DFT results

Crystal & Space group & System & Method & Remark & Result & observed \\
\hline
Yb$_4$P$_2$O & I4/mmm, #139 & - & DFT-HSE06 & - & optical absorption threshold at 10 per micron 2.962 eV; R at 589 nm 24.00 %; refractive index at 589 nm 2.920; extinction coefficient at 589 nm 0.048; refractive index at 193 nm 1.944; extinction coefficient at 193 nm 1.739 & - \\
CaGeSe$_2$ & Fd$\bar{3}$m, #227 & - & DFT-HSE06 & - & calculated bandgap energy 2.44 eV & - \\
TlNa$_6$Br$_8$ & Fm$\bar{3}$m, #225 & - & r2SCAN+rVV10 & - & abs(m$_{spin}$) on Tl (SOC) 0.22 μB & - \\
KMoO3 & Pm-3m & - & DFT-r2SCAN & - & plasma energy (minimum over polarisation directions) 5.08 eV; intermediate-to-maximum principal plasma frequency ratio 1; fraction of incident solar radiation absorbed by a flat surface 36 %; T$_{vis}$ (daylight, 10 nm thick film) 97 %; −Re(ε)/Im(ε) at a wavelength of 633 nm 3.89; R at 633 nm 78 % & - \\
InSc$_3$LaN$_5$ & Imm2, #44 & - & DFT-PBEsol & - & ΔE$_f$ -1.37 eV/atom & - \\
CsZnInCl6 & P312 & (11-20) surface, 12.9 Å film & DFT-HSE06 & - & calculated bandgap energy 4.93 eV & - \\
AlB$_3$P$_2$As$_2$ & Cmm2, #35 & - & DFT-PBEsol & - & polycrystalline longitudinal sound velocity 8.016 km/s; transverse elastic wave velocity in the polycrystal 4.887 km/s; elastic-constant Debye temperature T$_D$ 656.1 K & - \\
TaLaON$_2$ & Fmmm, #69 & - & DFT-HSE06 & - & calculated direct band gap 1.67 eV & TaLaON2 (alloy, Imma): band gap 2.0 eV (optical measurement) \\
AlHf$_2$Ge$_3$ & Amm2, #38 & (102) surface plane, Ge-terminated, with Al beneath & DFT-r2SCAN & - & E$_{vac}$ − E$_F$ 4.51 eV & - \\
NiSrC$_2$ & Amm2, #38 & - & DFT-r2SCAN & - & energy above the hull (EAH) 0.0 meV/atom; E$_{coh}$ 5.61 eV/atom; mass density 5.04 g/cm3 & - \\
Rh$_5$NiLa$_8$ & I$\bar{4}$, #82 & (110) surface plane, nonmagnetic calculation & DFT-r2SCAN & - & E$_{surf}$ 0.84 J/m2 & - \\
SrVO2(PO4) & P21/c & - & DFT-HSE06 & - & calculated direct band gap 4.18 eV; calculated fundamental gap including spin–orbit effects 4.08 eV & - \\
ordered W$_5$Ge$_{0.5}$Si$_{2.5}$ & I422, #97 & - & DFT-r2SCAN & - & Im ε$_{inter}$ at ħω = 0.5 eV 81; Im ε$_{inter}$ at ħω = 0.75 eV 66; Im ε$_{inter}$ at ħω = 1 eV 60; Im ε$_{inter}$ at ħω = 1.25 eV 43; Im ε$_{inter}$ at ħω = 1.5 eV 35; Im ε$_{inter}$ at ħω = 2 eV 23 & - \\
BiSbO$_3$ & Pnnm, #58 & - & r2SCAN+rVV10 & - & average Bader volume per Bi atom 21.6 Å³; average Bader volume per Sb atom 20.8 Å³; average Bader volume per O atom 15.0 Å³ & - \\
PtPdSr$_2$O$_6$ & R$\bar{3}$, #148 & - & r2SCAN shifted to the HSE06 gap & - & refractive index perpendicular to the c axis at 589 nm 4.23; RI at 589 nm (along c) 4.45 & - \\
Al$_7$Cu$_5$La & Imm2, #44 & - & DFT-r2SCAN & - & electric field gradient (EFG) V$_{zz}$ at lanthanum nuclei 1.59 ×10²¹ V/m²; EFG asymmetry (La) 0.76; La quadrupolar coupling magnitude 7.92 MHz; maximum lanthanum nuclear quadrupole resonance (NQR) frequency 1.59 MHz & - \\
LiAlSi & F-43m & - & DFT-r2SCAN & - & energy above the hull (EAH) 0.0 meV/atom; E$_{coh}$ 3.53 eV/atom; mass density 1.99 g/cm3 & - \\
PaCe$_4$P$_5$ & I4/m, #87 & - & DFT-r2SCAN & - & abs(m$_{spin}$) on Ce (SOC) 0.86 μB & - \\
amorphous B$_{37}$H$_{30}$N$_{25}$C$_8$ (2.038 g/cm3) & - & - & r2SCAN+rVV10 & a learned potential made the glass; this method failed its lab check; its conductivities tend to be low & κ$_{AF}$ at 300 K 1.18 W m⁻¹ K⁻¹; D$_{th}$ at 300 K 0.556 mm²/s & - \\
BaRuN3 & C2/m & - & TPSS & doubtful: it includes the strain energy of another functional's geometry & ΔE$_f$ -0.17 eV/atom & - \\
FeCoRh & I4mm & - & r2SCAN with spin–orbit coupling & - & Co orbital moment for magnetization along the c axis 0.060 μB; Co orbital moment for magnetization along the a axis 0.063 μB & - \\
Ba2CoTeO6 & Fm-3m & - & r2SCAN+U & - & bulk modulus 132 GPa & - \\
Ba3Sr3Mo2N8 & P212121 & - & r2SCAN shifted to the HSE06 gap & - & refractive index n (λ → ∞) 2.33; electronic dielectric constant 5.42; refractive index at 589 nm 2.46; static electronic birefringence 0.035; birefringence at a wavelength of 589 nm 0.042; constringence 12 & - \\
Pb2U3Se8 & C2/m & - & r2SCAN+rVV10 & - & density of states at the Fermi energy including spin-orbit interaction 0.42 per eV per atom & - \\
NaCl & P6$_3$/mmc, #194 & - & DFT-r2SCAN & - & total (electronic + ionic) dielectric constant 4.1 & NaCl (rock-salt, Fm-3m): static permittivity 5.62 \\
Ga$_2$Ca$_3$P$_4$ & C2/c, #15 & absolute temperature 300 K & DFT-r2SCAN & - & phononic part of the thermal conductivity for heat flow along the crystallographic a axis 2.1 W m⁻¹ K⁻¹; κ$_{lat}$ (b axis) 2.2 W m⁻¹ K⁻¹; lattice thermal conductivity along the c axis 1.9 W m⁻¹ K⁻¹ & - \\
amorphous Si56Zr24Al20 oxynitride with 10% N & - & - & r2SCAN+rVV10 & a learned potential made the glass & harmonic phonon specific heat at 100 K 0.219 J g⁻¹ K⁻¹; harmonic phonon specific heat at 150 K 0.351 J g⁻¹ K⁻¹; harmonic phonon specific heat at 200 K 0.460 J g⁻¹ K⁻¹; harmonic phonon specific heat at 250 K 0.550 J g⁻¹ K⁻¹; harmonic phonon specific heat at 300 K 0.623 J g⁻¹ K⁻¹; harmonic phonon specific heat at 400 K 0.729 J g⁻¹ K⁻¹ & - \\
CaCu5-type Fe$_5$Gd & P6/mmm, #191 & - & DFT-r2SCAN & - & elastic modulus c$_{11}$ 179 GPa; elastic modulus c$_{12}$ 68.7 GPa; elastic modulus c$_{13}$ 84.5 GPa; elastic modulus c$_{33}$ 229 GPa; elastic modulus c$_{44}$ 72.8 GPa & - \\
CdC$_{10}$N$_2$H$_8$I$_2$ & Cmmm, #65 & holes & r2SCAN with spin–orbit coupling & - & S at carrier concentration 1e+18 cm⁻³ and T = 900 K 670 μV/K; S at carrier concentration 1e+19 cm⁻³ and T = 900 K 472 μV/K; S at carrier concentration 1e+20 cm⁻³ and T = 900 K 272 μV/K; S at carrier concentration 1e+21 cm⁻³ and T = 900 K 60 μV/K & - \\
HfCu$_2$TeSe$_2$ & C2/m, #12 & - & DFT-r2SCAN & - & elastic modulus c$_{11}$ 93.5 GPa; elastic modulus c$_{12}$ 30.4 GPa; elastic modulus c$_{13}$ 25.7 GPa; elastic modulus c$_{22}$ 106 GPa; elastic modulus c$_{23}$ 29.2 GPa; elastic modulus c$_{33}$ 60.4 GPa & - \\
SnLa$_3$Sb & Cmmm, #65 & - & r2SCAN+rVV10 & - & La-5d N(E$_F$) per eV per La atom 0.45; La-4f N(E$_F$) per eV per La atom 0.031; Sn-5s N(E$_F$) per eV per Sn atom 0.004; Sn-5p N(E$_F$) per eV per Sn atom 0.12; Sb-5s N(E$_F$) per eV per Sb atom 0.004; Sb-5p N(E$_F$) per eV per Sb atom 0.038 & - \\
MgTe/Zn0.25Mg0.75Te on CdTe(001) & - & - & HSE06 with spin–orbit coupling & - & conduction band offset of Zn$_{0.25}$Mg$_{0.75}$Te with respect to MgTe -0.216 eV; valence band offset of MgTe with respect to Zn$_{0.25}$Mg$_{0.75}$Te -0.248 eV; calculated energy gap of MgTe 2.93 eV; calculated energy gap of Zn$_{0.25}$Mg$_{0.75}$Te 2.47 eV & - \\